Volume: theory against experiment

UOTe (P4/nmm). Calculations give 20.04 Å³/atom with HSE06, 20.72 Å³/atom with r2SCAN and 22.3 Å³/atom with PBE. Experiment gives 20.12 Å³/atom (diffraction).

C2H10Co2F4N2O6P2 (C2/c). Calculations give 9.64 Å³/atom with r²SCAN+rVV10. Experiment gives 9.87 Å³/atom (100 K, diffraction).

C12H2AgBr2N4 (P-1). Calculations give 13.27 Å³/atom with r²SCAN+rVV10. Experiment gives 13.69 Å³/atom (110 K, diffraction).

Sr5Sn2As6 (Pbam). Calculations give 29.13 Å³/atom with r²SCANh, 28.76 Å³/atom with r²SCAN+rVV10 and 29.24 Å³/atom with r2SCAN. Measurements give 28.80 Å³/atom (150 K, diffraction).

molybdenite (MoS2) (P63/mmc). Calculations give 17.92 Å³/atom with rev-vdW-DF2, 18.16 Å³/atom with r²SCAN+D4 and 17.59 Å³/atom with vdW-DF-cx. Measurements give 17.86 Å³/atom (diffraction) and 17.73 Å³/atom (diffraction).

KTeOF3 (P42/n). Calculations give 16.7 Å³/atom with r2SCAN. Measurements give 16.71 Å³/atom (diffraction).

RbLi6(BO3)2F (Pnma). Calculations give 10.68 Å³/atom with r2SCAN. Experiment gives 10.66 Å³/atom (296 K, diffraction).

Ca2Mn3O8 (C2/m). Calculations give 11.34 Å³/atom with PBEsol, 11.73 Å³/atom with PBE and 11.45 Å³/atom with r2SCAN. Experiment gives 11.53 Å³/atom (diffraction).

C5H3AgBrNO3S (C2/c). Calculations give 12.16 Å³/atom with r²SCAN+rVV10. Measurements give 12.77 Å³/atom (296 K, diffraction).

BaSb2Se4 (P21/c). Calculations give 29.56 Å³/atom with r²SCAN+rVV10 and 30.59 Å³/atom with r2SCAN. In the lab it is 29.31 Å³/atom (diffraction).

K2TiSi3O9 (R3). Calculations give 14.36 Å³/atom with r2SCAN and 14.08 Å³/atom with r²SCAN+rVV10. Experiment gives 14.32 Å³/atom (diffraction).

kotoite-type Cd3(BO3)2. Calculations give 11.79 Å³/atom with r2SCAN and 11.83 Å³/atom with HSE06. Measurements give 11.70 Å³/atom (290 K, diffraction).

Co3(BO3)(PO4) (Cm). Calculations give 11.05 Å³/atom with r²SCAN+U. In the lab it is 11.00 Å³/atom (diffraction).

langasite-type La3Ga5SnO14. Calculations give 13.33 Å³/atom with HSE06, 13.34 Å³/atom with r2SCAN and 13.2 Å³/atom with PBEsol. Experiment gives 13.19 Å³/atom (diffraction).

Ba5Ta4O15 (P-3m1). Calculations give 14.7 Å³/atom with PBE, 14.1 Å³/atom with PBEsol and 14.35 Å³/atom with PBE0. Measurements give 14.29 Å³/atom (298 K, diffraction) and 14.23 Å³/atom (diffraction).

C15H24N2O4 (P1). Calculations give 7.98 Å³/atom with r²SCAN+rVV10. Experiment gives 8.55 Å³/atom (296 K, diffraction).